Computed values

C4H3N3 (Pc, monoclinic) (uniaxial [001] strain of +3%) was studied in HSE06+D3, where its lattice constant a equals 5.611 Å, its lattice constant b equals 3.787 Å, its lattice constant c equals 10.45 Å, its density equals 1.407 g/cm³, its mean distance to the nearest neighbour equals 1.136 Å and its shortest distance from H to its first shell of neighbours equals 1.024 Å. As measured, C4H3N3 (Pc) has a = 5.723, b = 3.696, c = 10.244 Å (158 K, on the paper's own axes). scheelite-type VLuO4 (I4_1/a, tetragonal) was studied in G0W0 with spin-orbit coupling, where its computed band gap equals 4.52 eV. In experiments on VLuO4 (I41/amd), the optical gap is 3.76 eV (at an unstated temperature, by optical absorption, on a single crystal). Within HSE06, C14H15N3OS2 (P-1) is found to have a computed band gap of 3.74 eV. Zn2PbK2S4 (C2/m, monoclinic) was studied in r2SCAN+rVV10, where its volume equals 24.5 Å³ per atom. Within r²SCAN, Zn2RhNi6 (C2/m, monoclinic) is found to have a volume of 11.4 Å³ per atom. Within r2SCAN with HSE06 band edges, the point defect Be(B) in Sr7HfB6O18 (R-3, rhombohedral) is found to have an emission width at 300 K (electron capture at charge 0) of 0.77 eV. BeZn2CdSe4 (P-42m) was studied in PBEsol, where its mean electron mass equals 0.12 electron masses. Within r2SCAN+rVV10, the trigonal HfSe2(0001)/monoclinic AlNbO4(20-1) interface is found to have a work of separation of 0.190 J/m², a shortest distance across of 2.88 Å and an interface dipole of -0.215 eV. Tm2SmK3S6 (C2/m, monoclinic) was studied in r2SCAN+rVV10 (remark: 4f levels left out), where its energy above hull equals 4 meV/atom and its density equals 4.37 g/cm³. L12 FeNi3 (Pm-3m) was studied in r²SCAN, where its mean linear thermal expansion at 300 K equals 10.3 ppm/K, its mean linear thermal expansion from 300 to 1000 K equals 11.0 ppm/K, its fully quasi harmonic thermal expansion at 300 K equals 10.9 ppm/K, its mean Gruneisen parameter at 300 K equals 1.81, its thermal pressure at 300 K equals 6.4 MPa/K and its zero point swelling equals 0.52 % of volume. Na2PbNp3S8 (R3m) was studied in r2SCAN+rVV10, where its energy above hull equals 100 meV/atom, its cohesive energy equals 4.72 eV/atom, its density equals 5.24 g/cm³ and its formation energy with spin-orbit coupling equals -1.503 eV/atom. Within r2SCAN+D3(BJ)-ATM, A15 V3Au (Pm-3n) is found to have a density of states within about 0.4 eV of the Fermi level of 1.326 states/eV per atom. Within r2SCAN with spin–orbit coupling, KHgO3C3N3 (Pnma, orthorhombic) is found to have a valence spin splitting of 0.00 meV, a valence spin splitting coefficient α of 0.00 eV Å, a conduction spin splitting of 0.00 meV and a conduction spin splitting coefficient α of 0.00 eV Å. Within r2SCAN+rVV10, the (210) surface of Ga4SbAs3 (P-43m) (ending in half a plane of SbAs over Ga, from the bulk band edges) is found to have a surface electron affinity of 4.51 eV. the rhombohedral PdCoO2(0001)/orthorhombic Al4CO4(110) interface was studied in r2SCAN+rVV10, where its shortest distance across equals 1.80 Å and its interface dipole equals 2.26 eV. Within r2SCAN+D3(BJ), an atomically thin sheet of FeMnS2 (P-4m2, tetragonal) (4 layers thick) is found to have a net moment of 1.82 μB per atom. Within r²SCAN, Ba4Hf3TiO12 (Amm2) is found to have an electrons per atom (filled shells, O 2p) of 5.1 and a band centre from the valence band top (filled shells, O 2p) of -1.80 eV. Within r2SCAN+rVV10 with HSE06 band edges, the bcc W(110)/hexagonal InN(10-10) interface (remark: this method failed a lab check: a barrier's change between two metals on one substrate) is found to have an electron barrier of -0.64 eV and a hole barrier of 1.32 eV. Within r2SCAN+rVV10, Bi5LaO9 (Cm, monoclinic) is found to have a volume of 16.4 Å³ per atom. Within r2SCAN+rVV10, SrCd2As2 (P-3m1) (remark: without LO-TO splitting) is found to have a top optical phonon of 170 cm⁻¹. Si2As2O7 (P-1, triclinic) was studied in r2SCAN+rVV10, where its computed band gap equals 5.04 eV. Within HSE06 with spin–orbit coupling, holes in the valence band of defect chalcopyrite Al2ZnTe4 is found to have a highest power factor over relaxation time (300 K) of 7.2 ×10¹⁰ W/(m K² s), a highest power factor over relaxation time (600 K) of 22 ×10¹⁰ W/(m K² s) and a highest power factor over relaxation time (900 K) of 39 ×10¹⁰ W/(m K² s). Within HSE06 with spin–orbit coupling, conduction electrons in Nb3Sb2Te5 (I-43m, cubic) is found to have a Seebeck coefficient at 900 K (doping 1e+18 per cm³) of -583 μV/K, a Seebeck coefficient at 900 K (doping 1e+19 per cm³) of -497 μV/K, a Seebeck coefficient at 900 K (doping 1e+20 per cm³) of -303 μV/K and a Seebeck coefficient at 900 K (doping 1e+21 per cm³) of -117 μV/K. Within r2SCAN+rVV10, YTl9Te6 (I4/m, tetragonal) is found to have an energy of formation of -0.57 eV per atom. Within r²SCAN, Co8Al (I4/mmm) is found to have a resistivity times mean free path along worst axis of 13.7 ×10⁻¹⁶ Ω m² and a spin polarisation of current of 64 %. NbTiBi3O9 (P2_1, monoclinic) was studied in r²SCAN, where its electrons per atom (filled shells, Bi 6s) equals 1.8, its band centre from the valence band top (filled shells, Bi 6s) equals -8.04 eV, its electrons per atom (filled shells, Bi 6p) equals 1.3, its band centre from the valence band top (filled shells, Bi 6p) equals -3.61 eV, its electrons per atom (filled shells, Ti 3d) equals 2.0 and its band centre from the valence band top (filled shells, Ti 3d) equals -3.13 eV. Ir5CoSc2B2 (P4/mbm, tetragonal) was studied in r²SCAN, where its sizes of spin moments (with spin-orbit coupling, Co) equals 2.31 μB and its net spin moment (with spin-orbit coupling) equals 0.01 μB per formula unit. GaIrV6 (Amm2, orthorhombic) was studied in r²SCAN, where its interband ε2 (3 eV) equals 26 and its interband ε2 (5 eV) equals 10. Within r²SCAN, the 119Sn Mössbauer parameters of SnPt2Ca2 (Immm, orthorhombic) is found to have an isomer shift against CaSnO3 or SnO2 (Sn) of 1.66 mm/s, a quadrupole splitting (Sn) of 0.63 mm/s, a field gradient Vzz (Sn) of -7.09 ×10²¹ V/m² and a field gradient's asymmetry (Sn) of 0.67. F substituting for O in La5Si3O (P63/mcm) (1 in 4) was studied in r²SCAN, where its lattice constant a equals 8.957 Å, its lattice constant c equals 6.729 Å, its mean distance from the doped site to its 6 nearest neighbours equals 2.777 Å and its change in volume per atom equals 0.319 %. SrAu2InGa (I-4m2) was studied in r²SCAN, where its wavelength (dip in reflectance) equals 400 nm and its reflectance (dip in reflectance) equals 41 %. The point defect Cl(O) in monoclinic Sr2SiO4 (crystallographic site 4e at (0.29, 0.0, 0.57), synthesis conditions most favoring the defect) was studied in r2SCAN with HSE06 band edges, where its formation energy with Fermi level in mid gap equals 1.91 eV.